Formula  Space group  Case  Functional  Computed minimum vertical gap between the valence and conduction bands [eV]  measured
monoclinic CsBi4Te6  C2/m  r2SCAN+rVV10 optimized structure  G0W0 from r2SCAN  0.79  band gap = 0.1 eV (powder, 295 K, infrared diffuse reflectance)